α-alumina, chlorine–magnesium defect pair (Cl_O–Mg_Al) by PBE0 → transition level above valence band (+2/0) 0.98 eV
Bi2S6O21 (P-1) by r2SCAN → bulk over shear modulus 1.82, longitudinal sound speed 3.73 km/s, transverse sound speed 2.10 km/s, mean sound speed 2.33 km/s, Debye temperature 292 K, minimum lattice thermal conductivity 0.78 W/(m K)
V3S(110)/CdTe(110) interface by r2SCAN+rVV10 → shortest distance across 2.72 Å, interface dipole -0.716 eV
Na4ScSbO6 (C2, no. 5) by r2SCAN → nearest neighbours (Sb–O) 2.01 Å, nearest neighbours (Sc–O) 2.13 Å, nearest neighbours (Na–O) 2.28 Å
IrSn2 (Fm-3m, no. 225), (001) biaxial strain, ε = -0.8% by r2SCAN → volume 21 Å³/atom; vs experiment: unstrained IrSn2 (Fm-3m): volume 21.22 Å³/atom (diffraction)
beta-nickel pyrophosphate, (110) face, 5.0 Å slab by vdW-DF-cx (remark: not the ground state) → largest spin moment on one atom 1.618 μB
BaLaReN4 (P21/m, no. 11) by r2SCAN → formation energy -1.1 eV/atom
La3Ga5NbO14 (C2) by r2SCAN shifted to the HSE06 gap → calculated onset above band gap 0.35 eV, onset of direct absorption at 10 per μm 2.27 eV, direct absorption at 589 nm 0.00 per μm, efficiency of an ideal solar cell 0.5 μm thick by direct absorption 9.2 %